{"formula": "C4H10Al3FNO13P3", "sg": "P-1", "xc": "r²SCAN+rVV10", "E_hull [meV/atom]": 83, "cohesion energy [eV atom⁻¹]": 5.11, "theoretical density [g/cm^3]": 2.11}
{"formula": "W3VS4Se4", "sg": "P3m1", "case": "neutral W vacancy (next to 6 Se), 36-atom cell, from the pure elements", "xc": "r²SCAN+D3(BJ)-ATM", "E_form [eV]": 5.2}
{"formula": "BiGa2RuO8", "sg": "Cmmm", "xc": "r2SCAN", "1D u_rms(Bi) at 298 K [Å]": 0.059, "1D u_rms(Ga) at 298 K [Å]": 0.065, "1D u_rms(Ru) at 298 K [Å]": 0.050, "1D u_rms(O) at 298 K [Å]": 0.075}
{"formula": "amorphous Ge27Se73", "xc": "r²SCAN with HSE06's shift", "remark": "a learned potential made the glass", "refractive index n at λ = 1550 nm": 2.395}
{"formula": "Ag2GeS3", "sg": "Cmc21", "case": "holes", "xc": "HSE06+SOC", "thermopower at 600 K for a doping level of 1e+18 cm⁻³ [uV/K]": 649, "thermopower at 600 K for a doping level of 1e+19 cm⁻³ [uV/K]": 451, "thermopower at 600 K for a doping level of 1e+20 cm⁻³ [uV/K]": 258, "thermopower at 600 K for a doping level of 1e+21 cm⁻³ [uV/K]": 110}
{"formula": "1T'-TaTe2", "sg": "C2/m", "experiment": "band gap 0 eV (metallic, no gap)", "xc": "r²SCAN+rVV10", "computed E_gap with SO coupling [eV]": 0.00}
{"formula": "Ti5Mn4In", "sg": "P4/mmm", "xc": "r2SCAN", "μ0M [T]": 0.17, "spin polarization at the Fermi level [%]": -52}
{"formula": "CaRe3(OH)3S4·3H2O", "sg": "P-3", "xc": "r²SCAN+rVV10", "average on-site force constant of Ca [N/m]": 139, "average on-site force constant of Re [N/m]": 616, "average on-site force constant of O [N/m]": 452, "average on-site force constant of H [N/m]": 256, "average on-site force constant of S [N/m]": 183}